Ba2CuAs2 [No. 12]; r²SCAN+rVV10; V/N: 27.8 Å³ per atom
LaBr3 [Cmcm]; vdW-DF3-opt2; V/N: 30.5 Å³ per atom [observed: LaBr3 (P63/m): volume 30.98 Å³/atom (diffraction)]